[r2SCAN+rVV10] monazite samarium(III) phosphate: formation enthalpy = -3.3 eV atom⁻¹; vs experimental value: formation enthalpy = -1966 kJ/mol (monazite, powder, 298.15 K, high temperature drop solution calorimetry)